Computed values

GW (G₀W₀@PBE) run on fluorite-type Cl2Sr, +1% isotropic strain within the (110) plane finished: calculated lowest direct band-gap energy E_dir = 8.041 eV [measured: unstrained Cl2Sr (Fm-3m): band gap 7.5 eV (Cl K and L2)]
PBEsol+D3(BJ) run on Al2AsGaP2 (space group P3m1), +1% isotropic strain within the (0001) plane finished: directional harmonic mean hole mass ⟨1/mh*⟩⁻¹ = 0.266 m_0, strain-induced change in total energy = 2.361 meV atom⁻¹, mean in-plane normal stress in the tension-positive convention = 1.797 GPa
optB86b-vdW run on AgBrF (space group P4/mmm) finished: formation energy per atom = -0.7 eV per atom
rev-vdW-DF2 run on AlBN2 (space group Pm), +3.6% shear strain between [010] and [100] finished: Voigt–Reuss–Hill shear modulus = 76.98 GPa, Young's modulus (Voigt–Reuss–Hill average) = 194.5 GPa, strain-induced change in total energy = 1.152 meV atom⁻¹, shearing stress (τ) = 1.072 GPa, ν_VRH = 0.264
r²SCAN+rVV10 run on Li3NbO4 (space group P-1) finished: density = 3.47 g cm⁻³, cohesion energy = 5.51 eV per atom
LDA run on rock-salt ClNa (space group Fm-3m), +1.5% isotropic strain within the (001) plane finished: lowest ω_opt(Γ) (< 0 if imaginary) = 173.0 cm-1
r²SCAN+rVV10 run on Cl6Cs2InRb (space group R3) finished: net spin moment = 0.0 Bohr magnetons per atom
r²SCAN+rVV10 with independent particles and HSE06's gap run on ClNbTe (space group R3m), gap: HSE06, wavelength: 589, thickness: 500 finished: polarization anisotropy of the absorption onset = 0.13 eV, abs. coeff. (589 nm) = 2.44 per μm, theoretical maximum solar cell efficiency for a film 500 nm thick = 14.4 %, high-frequency dielectric constant ε∞ in the independent-particle approximation = 11.16
LDA run on wurtzite ZnTe (space group P63mc) finished: calculated Eg = 1.1 eV [measured: ZnTe (P63mc): band gap 2.3 eV (nanostructure, micro-photoluminescence of single nanowires at room temperature)]
r²SCAN run on B2 GaRu finished: N(E) within ~0.2 eV of EF = 0.850 states/eV per atom, ⟨vF⟩ = 4.972 10⁵ m/s
HSE06 run on Au3Bi2CsRb2 (space group R3m) finished: calculated Eg = 1.4 eV
r²SCAN+rVV10 run on HfP2S7 (space group C2) finished: formation energy per atom = -0.7 eV per atom
r²SCAN run on B6Ca2O11 (space group P21/c) finished: density = 2.89 g cm⁻³, decomposition energy (negative if stable) = -10 meV atom⁻¹, cohesion energy = 6.68 eV per atom
r²SCAN run on Cs2F4Zn (space group I4/mmm) finished: density = 5.12 g cm⁻³, decomposition energy (negative if stable) = -13 meV atom⁻¹, cohesion energy = 3.75 eV per atom
r²SCAN run on LiMnS2 (space group I41/amd) finished: density = 3.24 g cm⁻³, decomposition energy (negative if stable) = 9 meV atom⁻¹, cohesion energy = 3.83 eV per atom, DOS at the Fermi level = 0.15 per eV per atom
r²SCAN+rVV10 run on N2SrTh (space group R-3m) finished: density = 7.97 g cm⁻³, decomposition energy (negative if stable) = -184 meV atom⁻¹, cohesion energy = 6.07 eV per atom
HSE06 run on CsCuMgSe2 (space group I-4m2) finished: calculated Eg = 2.6 eV
HSE06@PBE run on rock-salt SSr, -0.75% isotropic strain within the (001) plane finished: calculated Eg = 3.4 eV [measured: unstrained SSr (Fm-3m): band gap 4.1 eV]
MS2 run on BaGeHSc (space group P-6m2) finished: formation energy per atom = -0.6 eV per atom
r²SCAN run on Ir2BeAl (space group Fm-3m) finished: density = 14.30 g cm⁻³, decomposition energy (negative if stable) = 23 meV atom⁻¹, cohesion energy = 6.24 eV per atom, DOS at the Fermi level = 0.21 per eV per atom
r²SCAN+rVV10 run on La4Sn (space group I4/m) finished: density = 6.93 g cm⁻³, decomposition energy (negative if stable) = 56 meV atom⁻¹, cohesion energy = 4.49 eV per atom, DOS at the Fermi level = 1.23 per eV per atom
r²SCAN+rVV10 run on CdGaInS4 (space group R3m) finished: formation energy per atom = -0.7 eV per atom
a hybrid's calculation of manganese's light (HSE06 ΔSCF on r²SCAN+U's structure, scaled to measurement) run on Ga2La2MgO7 (space group P-421m), ion: Mn2+ finished: Mn²⁺ emission energy = 2.17 eV
LDA run on SbSBr (space group Pnma), +2.4% biaxial strain in the (100) plane, other dimensions held finished: directional harmonic mean hole mass ⟨1/mh*⟩⁻¹ = 0.649 m_0, strain-induced change in total energy = 7.090 meV atom⁻¹, mean in-plane normal stress in the tension-positive convention = 1.733 GPa